HSEsol gives the (10-10) surface of La3RuIn (P63/mmc) (19.5 Å film) a work function of 3.02 eV.

r2SCAN predicts that the (111) surface of η-Zr₄Pd₂O (3 Zr termination above ZrO₃) has a work function of 3.34 eV.

PBEsol gives the (100) surface of La-Pt-Ga-Al compound LaPtGa₂Al (Imm2, #44) (8.5-Å-thick slab) a work function of 3.94 eV.

r2SCAN+D3(BJ)+SOC predicts that the (11-20) surface of zirconium niobium gallium carbide (Zr₃NbGa₂C₂) (P3m1, #156) (8.1-Å-thick slab) has a work function of 2.99 eV.

r2SCAN gives the (100) surface of La-Mg-Pt-Ag compound La₂Mg₄PtAg (Amm2, #38) (half a plane of Mg termination above Mg and LaPt) a work function of 3.33 eV.

r2SCAN gives the (11-20) surface of yttrium aluminum silicide (YAlSi) (P-6m2, #187) a work function of 4.16 eV.

r2SCAN predicts that the (10-10) surface of nickeline (NiAs) (ISPIN = 1) has a work function of 4.93 eV.

r2SCAN predicts that the (111) surface of BaLaRh4 (F-43m) (ending in Rh over La) has a work function of 2.94 eV.

r2SCAN gives the (100) surface of ScMo2O6 (P42/mnm) a work function of 4.57 eV.

r2SCAN+D4 predicts that the (0001) surface of 2H-TaS2 (P63/mmc) has a work function of 5.96 eV. As measured, TaS2 (P63/mmc) has a work function of 5.6 eV.

r2SCAN gives the (101) surface of CuGe₂As₃ (Imm2, #44) (CuGe₂ termination above 2 As) a work function of 4.93 eV.

r2SCAN gives the (110) surface of Ru-Be-Zn compound RuBe₂Zn (P4/mmm, #123) a work function of 4.58 eV.

HSE06 predicts that the (10-10) surface of Ta-Nb compound Ta₄Nb₅ (P-3m1, #164) (16.1-Å-thick slab) has a work function of 3.80 eV.

r2SCAN predicts that the (010) surface of plutonium technetium boride (PuTcB₄) (Pbam, #55) (2 B termination above Pu) has a work function of 3.85 eV.

r2SCAN gives the (100) surface of Au-Zn-Ga compound Au₂ZnGa₃ (P4/nmm, #129) a work function of 4.47 eV.

PBEsol predicts that the (10-10) surface of titanium molybdenum silicide (TiMoSi) (P-62m, #189) (5.9-Å-thick slab) has a work function of 4.27 eV.

r2SCAN predicts that the (210) surface of perovskite SrFeO₃ (half a plane of SrO termination above FeO₂) has a work function of 4.15 eV.

r2SCAN gives the (101) surface of Mn-Tl compound MnTl₃ (P4₂/mnm, #136) a work function of 3.80 eV.

PBEsol gives a (110)-oriented film of thorium antimonide (ThSb) (with a thickness of about 11 Å) a work function of 3.57 eV.

r2SCAN gives the (100) surface of Mn-Co-Ga compound MnCoGa₂ (P4/mmm, #123) (Mn (out of MnCo) termination above 2 Ga) a work function of 4.09 eV.

r2SCAN predicts that the (021) surface of ZrSi2-type HfSi₂ (Si termination above Si and Hf) has a work function of 4.82 eV. As measured, HfSi2 (Cmcm) has a work function of 4.51 eV (298 K).

r2SCAN gives the (111) surface of titanium copper oxide (Ti₄Cu₂O) (Fd-3m, #227) (3 Ti termination above TiO₃) a work function of 3.47 eV.

r2SCAN predicts that the (001) surface of Sc4O5 (I4/m) has a work function of 1.73 eV.

r2SCAN predicts that the (10-10) surface of Sr-Pd-Au compound SrPdAu₄ (P-6m2, #187) (half a plane of Au termination above 2 Au) has a work function of 5.01 eV.